Simulation summary

## orthorhombic KLiSO4 (Pna21, orthorhombic), compare: mixture
LDA results
volume V calculated within the local density approximation (LDA): 12.99 Å^3/atom
LDA formation energy: -2.203 eV/atom
experiment: KLiSO4 (P63): volume = 14.12 Å³/atom (diffraction)